TaYSr2O6 (space group #87)
functional: HSE06
cell volume per atom: 14.1 Å^3/atom
expt.: TaYSr2O6 (P21/c): volume 14.04 Å³/atom (293 K, diffraction)